Computed values

formula, space group, case, functional, result, measured
thallium lead tin fluoride (Tl2PbSnF6), P1, -, r2SCAN, m_dh* 2.3 m0; valence-band effective DOS at 300 K 8.5e+19 per cm³; E(VB) − E(VB−1) 1.24 eV, -
Ag3SbO4, P-43n, "+2% uniaxial strain along [110], other dimensions held", optB88-vdW, density of states N(E) averaged over approximately E_F ± 0.4 eV 0.398 states/eV per atom, -
Y3NiRu, Pmmn, -, r2SCAN, ρλ product along the least favorable axis 25.8 ×10⁻¹⁶ Ω m², -
TiO2(112) (I4_1/amd) on top of Ho2O3(100) (Ia-3), -, -, r2SCAN+rVV10, work per unit area to separate the interface into two free surfaces 1.54 J/m2; shortest distance across the interface 1.77 angstrom; interface dipole 0.64 eV, -
As2O5 (arsenic anhydride), P4_12_12, -, r2SCAN, average volume per atom 12.3 Å3/atom, As2O5 (P212121): volume = 12.07 Å³/atom (diffraction)
hafnium titanium silicide (HfTiSi2), Pmc2_1, -, r2SCAN, real part of the dielectric function at 633 nm 1.4; ε_2 at 633 nm 18, -
AsS (arsenic(II) sulfide), Pbcn, "substitutional Br on the S site, site 8d at 0.13 0.12 0.45", HSE06, trap level E_t − E_v (+/0) 1.05 eV; trap depth E_c − E_t (+/0) 0.15 eV, -
Ag-Au-Zn compound Ag2AuZn, I4/mmm, -, r2SCAN, small-sphere absorption in water over the 400–700 nm range 29 μm²/μm³; small-sphere absorption in water over the 700–1350 nm range 0.93 μm²/μm³, -